Simulation summary

At the r2SCAN+rVV10 level, Zn8ClO49N15 (space group R3) shows a volume of 11.4 Å³ per atom.
According to DFT (PBEsol), ScCuAs2 (space group P4/nmm) has a density of states within about 0.2 eV of the Fermi level of 0.286 states/eV per atom, a shear modulus (Hill average) of 56.13 GPa, a Young's modulus (Hill average) of 143.1 GPa, an elastic constant C11 of 188.2 GPa, an elastic constant C12 of 70.62 GPa and an elastic constant C13 of 75.77 GPa.
According to r2SCAN meta-GGA, PbEu (space group P4/mmm) has a largest atomic moment of 6.97 μB, a magnetisation of 0.00 T, a size of the spin polarisation at Fermi level of 0.0 % and a lead of parallel spins over the best other order of -41 meV per magnetic atom.
At the HSE06@PBE level, lead metaantimonate (space group P-31m) (+1% biaxial strain in the (0001) plane) shows a computed smallest direct gap of 3.336 eV.
At the r2SCAN meta-GGA level, lanthanum tantalum oxynitride (space group Cc) shows an energy above competing phases of -89 meV/atom.
According to r2SCAN meta-GGA, LaTaN2Se (space group P4mm) has a volume of 19.0 Å³ per atom.
According to r2SCAN meta-GGA, β-ditantalum nitride has a density of 15.67 g/cm³, a cohesive energy of 7.94 eV/atom and a states at Fermi level of 0.293 per eV per atom. When Ta2N (P63/mmc) is measured, the cohesive energy is 7.98 eV per atom (atomization enthalpy at 298 K, thermochemical cycle). When Ta2N (hexagonal, P63/mmc) is measured, the density is 15600 kg/m³.
According to MACE-MPA-0+D3(BJ) (machine-learned potential), CaZn2P2 (space group P-3m1) has a lowest optical phonon at the zone centre (negative if imaginary) of 97.89 cm⁻¹.
At the r2SCAN meta-GGA level, Hg4YRb (space group P6/mmm) shows an energy of formation of -0.36 eV per atom.
At the r2SCAN meta-GGA level, scandium niobate (space group P-42_1m) shows a computed band gap of 2.99 eV. When ScNbO4 (P2/c) is measured, the optical gap is 4.8 eV (from a fit with excitons, not a Tauc plot, at room temperature, by diffuse reflectance, on a powder).
At the DFT (PBEsol) level, MgGeO2 (space group R-3m) shows a lowest optical phonon at the zone centre (negative if imaginary) of -100.2 cm⁻¹.
According to DFT (PBE), Pb3Sr5 (space group I4/mmm) (remark: doubtful) has a density of states within about 0.4 eV of the Fermi level of 0.640 states/eV per atom.
At the r2SCAN+rVV10 level, CrOF2 (space group C2/c) shows a largest atomic moment of 1.76 μB, a magnetisation of 0.53 T, a size of the spin polarisation at Fermi level of 100 % and a lead of parallel spins over the best other order of 1 meV per magnetic atom.
According to DFT (PBEsol), V4SrCs2O12 (space group P4/mmm) (at 6 GPa) has a computed band gap of 2.61 eV.
According to SevenNet-0+D3(BJ) (machine-learned potential), a two-dimensional (2D) nanosheet of CdI2-type hafnium diselenide (3 layers) has a cleavage energy of 0.47 J/m².
According to vdW-DF-cx, BaHF (space group P-62m) has an energy of formation of -2.28 eV per atom.
At the DFT (PBEsol) level, CsCl-type PdLu shows a volume of 19.5 Å³ per atom. Experimentally, it has a volume of 19.91 Å³/atom (diffraction).
According to optB86b-vdW+U, AlBiTiScO6 (space group R3) (remark: doubtful: it includes the strain energy of another functional's geometry) has an energy of mixing from Sc2BiAlO6 and Ti2BiAlO6 in the R3 structure of 24.90 meV/atom.
According to an estimate of Ce³⁺'s light (PBEsol ΔSCF and a learned potential's force constants, scaled to measurement), LiLuO2 (space group I41/amd) has an estimated energy of Ce³⁺'s 5d-4f emission of 2.82 eV.
At the PBEsol with the coupling to phonons level, Ta2LiS4 (space group P-3m1) shows a Sommerfeld coefficient γ of 8.53 mJ/(mol K²).
At the r2SCAN meta-GGA level, epsilon-InNi (space group P6/mmm) shows a volume of 17.0 Å³ per atom.
At the the learned potential PET-MAD, at its own relaxed structure and not DFT's level, Ac3SiBi2 (space group Cmcm) shows a volume in a learned potential, at its own relaxed structure of 37.98 Å³ per atom, a formation energy in a learned potential, at its own relaxed structures of -0.943 eV per atom and an energy above rivals in a learned potential, at its own relaxed structures of 76 meV per atom.
According to r2SCAN meta-GGA, Th3Pd2Ga5Al4 (space group Immm) has a volume of 19.5 Å³ per atom.
According to r2SCAN meta-GGA, SrLiAs (space group P2_13) has an energy of formation of -1.11 eV per atom.